Computed values

LaNi₂B₂C (space group I4/mmm) by DFT-PBEsol => electrical resistivity at 300 K 14.8 uOhm cm
alpha-AlF₃ by DFT-PBEsol => VRH shear modulus G 62.49 GPa, VRH Young's modulus 123.9 GPa, C11 110.3 GPa, C12 -41.29 GPa, C13 28.91 GPa
Na₃Mn₄P₄ (space group P4mm) by DFT-r2SCAN => maximum on-site magnetic moment 3.55 Bohr magnetons, magnetisation μ0M 0.00 T, abs((N_↑ − N_↓)/(N_↑ + N_↓)) at EF 0.0 %, lowest energy among non-FM spin configurations, referenced to FM -421 meV per magnetic atom
Al₁₂Ga₂₄N₃₆:Ba by VASP (PBE+U) => transition level referenced to the VBM 1.362 eV, energy barrier for hole capture 0.401 eV, DLTS peak position 673 K, radiative capture coefficient Cn 0.128 10⁻¹³ cm³/s
KHgSnF₇ (space group P3̄1c) by DFT-r2SCAN => density ρ 5.38 g/cc, formation energy with respect to competing phases 42 meV per atom, E_coh 3.54 eV atom⁻¹
TiSi₂C₃ (space group I4̄m2), (001) plane strained biaxially by +3% by DFT-PBEsol => strain perpendicular to the (001) plane -2.706 %
Pb2ZnWO6 (space group I4mm) by r2SCAN+rVV10 => magnetic moment 0.00 μB/atom
LiZnN (space group Pnma) by DFT-HSE06 => theoretical band-gap energy 1.99 eV; vs experiment: LiZnN (F-43m): band gap 1.98 eV (photoacoustic spectroscopy)